Calculated properties

Q: What does r2SCAN+SOC give for a neutral In vacancy in PdAu2In (P4/mmm) (32-atom cell)?
A: The average DOS within approximately ±0.4 eV of the Fermi level is 0.346 states/eV per atom.

Task: estimate the r2SCAN result for Li3AsO4 (Pmn21) (at 300 K).
Answer: third-order anharmonic force in classically sampled thermal configurations as a percent of the harmonic force 18, percentage contribution of four-phonon processes to the scattering of heat-carrying phonons 5 and coherence contribution to lattice thermal conductivity in percent 2

Task: estimate the r2SCAN result for Ta2Rh4Zn3 (C2/m).
Answer: unscreened free-electron (Drude) plasma energy 3.81 eV, minimum unscreened ħω_p over polarizations 2.79 eV, lowest bulk plasmon energy 14.77 eV, fraction of incident sunlight absorbed by an opaque specimen 44 %, luminous transmittance of a 10 nm thick film 18 % and width of the photon-energy range with hyperbolic dispersion 0.00 eV

Q: What does PET-OMat-S (machine-learned potential) give for ordered AgInSe1.5S0.5 (No. 6)?
A: The lowest q = 0 optical phonon frequency ν_opt (minus sign if imaginary) is 20.95 cm-1.

Q: What does r2SCAN give for Ba3Ge4Rh4 (No. 217)?
A: The electric field gradient (EFG) Vzz at germanium nuclei is -7.74 ×10²¹ V/m², the Ge quadrupolar asymmetry parameter ηQ is 0.00, the absolute value of eQV_zz/h at the germanium nucleus is 36.7 MHz and the highest pure quadrupole resonance frequency of germanium is 6.11 MHz.

Task: estimate the r2SCAN result for the (010) face of B2C2Sc (No. 55) (BC termination above BC).
Answer: work function 5.92 eV

Q: What does r2SCAN give for 8H-CSi (No. 186) (remark: signs depend on the cell's orientation)?
A: The piezoelectric stress constant (e15) is 0.03 C m⁻², the piezoelectric stress constant (e31) is 0.01 C m⁻² and the piezoelectric stress constant (e33) is 0.01 C m⁻².

Task: estimate the r2SCANh result for H2O2Zn2 (No. 31).
Answer: ΔEf -1.05 eV atom⁻¹

Task: estimate the PBEsol+DMFT result for the Sn_Fe defect in Al3Fe2Si (No. 227) (1 out of 8).
Answer: largest screened d-shell local moment in the paramagnetic phase 0.209 μB and maximum instantaneous local moment of a d shell 1.652 μB

Task: estimate the r2SCAN+rVV10 with HSE06 band edges result for an Ag3Sn(100) contact to CaNb2O4(010) (remark: this method failed a lab check: a barrier's change between two metals on one substrate).
Answer: φBn 2.04 eV and φBp 0.0493 eV

Q: What does r2SCAN give for C7Si4Ti3 (No. 160) ((0001) in-plane biaxial strain of +0.8%)?
A: The perpendicular strain ε⊥ along the (0001) normal is -0.350 %.

Task: estimate the r2SCAN+rVV10 result for C13H13N3O5 (No. 2).
Answer: number of 2p electrons per nitrogen atom in filled states 2.8 and occupied N 2p band centre relative to the VBM -5.45 eV

Task: estimate the r2SCAN result for the O 1s core level of distorted-rutile NbO2 (No. 88) (reference: IrO2, in space group 136).
Answer: binding energy relative to the valence band maximum 530.17 eV, core-level binding energy shift 0.17 eV, initial-state component of the XPS chemical shift -0.73 eV and final-state part of the XPS binding energy shift 0.90 eV

Task: estimate the r2SCAN result for Ga2Mo5Ti (No. 115).
Answer: lightness in the CIE L*a*b* color space 80, CIE a* 1, CIE b* -1 and C* value in CIELAB color space 2

Task: estimate the r2SCAN result for Al15Er4Y (No. 166).
Answer: temperature coefficient of resistivity at room temperature 0.39 % per K, ρ(77 K) 2.2 μΩ cm, 8 nm wire resistivity at room temperature along the best of three axes 35 μΩ cm, current-weighted electron mean free path at room temperature 13 nm, Drude lifetime τD at room temperature 16 fs and electronic thermal conductivity κe at room temperature estimated using the Wiedemann-Franz law 40 W/m·K

Task: estimate the r2SCAN with HSE06 band edges result for the Zr_Er defect in ErO4P (No. 141) (optimal growth conditions for forming the defect).
Answer: defect formation energy at the valence band maximum (q = +1) -3.81 eV, defect formation energy at the valence band maximum (q = 0) 1.46 eV and defect formation energy at the valence band maximum (q = -1) 9.27 eV

Q: What does r2SCAN give for Sc2RuIn (P4/mmm)?
A: The volume is 19.3 Å³/atom.
Experimentally, it has a volume of 19.23 Å³/atom (293 K, diffraction).

Task: estimate the r2SCAN result for C3SbZr4 (No. 194).
Answer: lightness in the CIE L*a*b* color space 74, CIE a* 2, CIE b* 6 and C* value in CIELAB color space 7

Task: estimate the PBEsol result for GdLaO2 (No. 12).
Answer: average DOS within approximately ±0.4 eV of the Fermi level 0.507 states/eV per atom, spin polarisation near the Fermi level -27.47 % and largest atomic spin magnetic moment 6.787 μB

Q: What does r2SCAN give for Ag2In2Li2ScY (No. 115)?
A: The mean Bader basin volume V_Bader of Li is 3.7 Å3, the mean Bader basin volume V_Bader of Y is 17.3 Å3, the mean Bader basin volume V_Bader of Sc is 13.6 Å3, the mean Bader basin volume V_Bader of Ag is 27.5 Å3 and the mean Bader basin volume V_Bader of In is 30.6 Å3.

Q: What does HSE06 + spin-orbit coupling give for GeHfTe (No. 129)?
A: The carrier concentration n = p in the undoped material at room temperature is 8.2e+20 per cm³, the carrier concentration n = p in the undoped material at 600 K is 8.4e+20 per cm³ and the carrier concentration n = p in the undoped material at 900 K is 8.8e+20 per cm³.

Task: estimate the r2SCAN+rVV10 result for C16H12CdCl2N4O2 (No. 15).
Answer: energy above the convex hull 180 meV/atom, atomization energy per atom 5.13 eV atom⁻¹ and density 2.01 g/cc

Task: estimate the PET-MAD-S 1.6 (machine-learned potential) result for Cl6KPb2Tl (No. 146).
Answer: G_Hill 5.62 GPa, Young's modulus (Voigt–Reuss–Hill average) 15.51 GPa, stiffness matrix element C11 34.52 GPa, stiffness matrix element C12 23.67 GPa, stiffness matrix element C13 18.16 GPa and stiffness matrix element C33 20.00 GPa

Task: estimate the PET-MAD-S 1.6 (machine-learned potential) result for SrCa3Zn2 (P4mm).
Answer: compression modulus 23 GPa